Calculated properties

| compound | space group | system | theory | remark | result | measured |
|---|---|---|---|---|---|---|
| MoSBr | F-43m | T = 600 K | r2SCAN | - | phonon thermal conductivity (κ_ph) 2.6 W/m·K; κ_lat without phonon-isotope scattering 2.7 W/m·K; lattice thermal conductivity at a crystallite size of 100 nm 2.0 W/m·K; phonon thermal diffusivity 1.4 mm²/s; volumetric specific heat at constant volume 1.91 MJ/(m³ K); anharmonic phonon linewidth as a percentage of phonon frequency (weighted by heat capacity) 1.5 | - |
| MgPtAuIn | F-43m | - | r2SCAN | - | rigidity modulus 25.3 GPa; modulus of elasticity 71.0 GPa; Poisson's ratio (μ) 0.41; volumetric mass density 12.6 g/cm3; bulk modulus (K) 126 GPa; universal elastic anisotropy index 9.8 | - |
| CaAcAgTe3 | P21/m | lanthanum substituting for calcium (La_Ca), under the most favorable growth conditions for the defect | r2SCAN+rVV10 with HSE06 band edges | - | charge-state +1 formation energy (E_F at the VB maximum) -0.70 eV; charge-state 0 formation energy (E_F at the VB maximum) 0.75 eV | - |
| KP | P212121 | - | HSE06 | - | high-frequency dielectric constant ε_∞ 5.45; optical refractive index 2.33; birefringence 0.577; reflectance in the transparent region below the gap 0.160; electronic polarizability volume 7.76 Å³ per formula unit | - |
| Co2RhSe6 | C2/m | - | r2SCAN | - | free-carrier plasma energy without interband screening 2.13 eV; unscreened plasma energy (minimum over polarisation directions) 1.06 eV; ħω of the lowest plasmon 21.59 eV; fraction of incident sunlight absorbed by an opaque specimen 50 %; daylight transmittance of a 10 nm film 18 %; hyperbolic bandwidth 0.07 eV | - |
| cubic Mg2Ge(111) on cubic ZnSe(110) | - | - | r2SCAN+rVV10 | - | work of separation W_sep 0.637 J/m2; shortest film–substrate distance 2.53 Å; interfacial dipole -1.49 eV | - |
| Ag2PtI6 | P-31m | - | r2SCAN+rVV10 | - | calculated energy gap 0.59 eV | - |
| In0.5625Ga0.4375As/In0.75Al0.0625Ga0.1875As on In0.625Al0.375As(001) | - | - | HSE06 with spin–orbit coupling | - | conduction band step from In0.5625Ga0.4375As to In0.75Al0.0625Ga0.1875As -0.0110 eV; valence band step from In0.75Al0.0625Ga0.1875As to In0.5625Ga0.4375As 0.0165 eV; calculated band gap E_g of In0.5625Ga0.4375As 0.540 eV; calculated band gap E_g of In0.75Al0.0625Ga0.1875As 0.546 eV | - |
| cubic Ag3PO4(110) on cubic InP(110) | - | - | r2SCAN+rVV10 with HSE06 band edges | - | valence band step from InP to Ag3PO4 -0.353 eV; conduction band step from InP to Ag3PO4 0.0344 eV | - |
| Ca2InCl5 | Cmcm | - | a hybrid's calculation of manganese's light (HSE06 ΔSCF on r2SCAN+U's structure, scaled to measurement) | - | emission energy E_em of Mn²⁺ 1.946 eV | - |
| KLaPuBr6 | P-31c | - | r2SCAN+U | - | ΔH_f -2.08 eV atom⁻¹ | - |
| (10-10)-oriented LiYbCu2P2 surface | P-3m1 | outermost layer a half-occupied layer of LiYb, subsurface CuP | r2SCAN | - | outward relaxation of surface Li atoms relative to the slab center -0.34 Å; outward relaxation of surface Yb atoms relative to the slab center -0.23 Å | - |
| CuSn4 | Ccce | +1% uniaxial strain parallel to [010] | PBEsol | - | calculated energy gap 0.00 eV | - |
| Pb2Mg2SSe3 | P4mm | at 6 GPa | HSE06 | - | relative volume variation -9.051 % | - |
| V2MoCr2 | R-3m | - | r2SCAN | - | free-carrier plasma energy without interband screening 5.42 eV; unscreened plasma energy (minimum over polarisation directions) 4.97 eV; ħω of the lowest plasmon 10.89 eV; fraction of incident sunlight absorbed by an opaque specimen 35 %; daylight transmittance of a 10 nm film 13 %; hyperbolic bandwidth 0.00 eV | - |
| V2O5 | C2/m | - | r2SCAN | - | zz component of the V electric-field-gradient tensor in its principal axis system -1.18 ×10²¹ V/m²; asymmetry parameter η of the V EFG tensor 0.65; V quadrupolar coupling constant C_Q (absolute value) 1.49 MHz; V NQR frequency ν_NQR (highest line) 0.305 MHz | V2O5 (Pmmn): field gradient asymmetry 0.04 (for V, by nuclear magnetic resonance, on a single crystal), quadrupole coupling 0.805 MHz (for V, for ⁵¹V, by nuclear magnetic resonance, on a single crystal) |
| β-HgS | F-43m | - | LDA | - | ΔH_f -0.28 eV atom⁻¹ | formation enthalpy -53.6 kJ/mol (metacinnabar, 298 K) |
| (110)-oriented B2 TiAl surface | - | - | r2SCAN | - | workfunction 4.54 eV | - |
| Nb2RhAu | P4/mmm | - | r2SCAN | - | Nb 4d PDOS at E_F (states/eV/Nb atom) 0.80; Rh 4d PDOS at E_F (states/eV/Rh atom) 0.52; Au 5d PDOS at E_F (states/eV/Au atom) 0.14 | - |
| BeZnSi2P4 | I-4 | vacancy on the zinc sublattice (V_Zn) | r2SCAN with HSE06 band edges | further charges may be stable | no. of unpaired e⁻ (charge +2) 0.00; no. of unpaired e⁻ (charge -1) 1; no. of unpaired e⁻ (charge -2) 0.00 | - |
| YbMnO4 | I41/amd | - | r2SCAN+U | - | mean atomic volume 12.6 Å^3/atom | - |
| Y5Ru2Bi | I4/mcm | - | r2SCAN | - | reflectance at a wavelength of 450 nm 49 %; reflectance at a wavelength of 550 nm 51 %; reflectance at a wavelength of 633 nm 53 %; reflectance at a wavelength of 650 nm 53 % | - |
| Ti5Ta2Nb4 | C2/m | - | r2SCAN | - | mean atomic volume 17.7 Å^3/atom | - |
| Al2Ge2O7 | C2/c | - | PBEsol | - | mean atomic volume 11.5 Å^3/atom | volume 11.39 Å³/atom (diffraction) |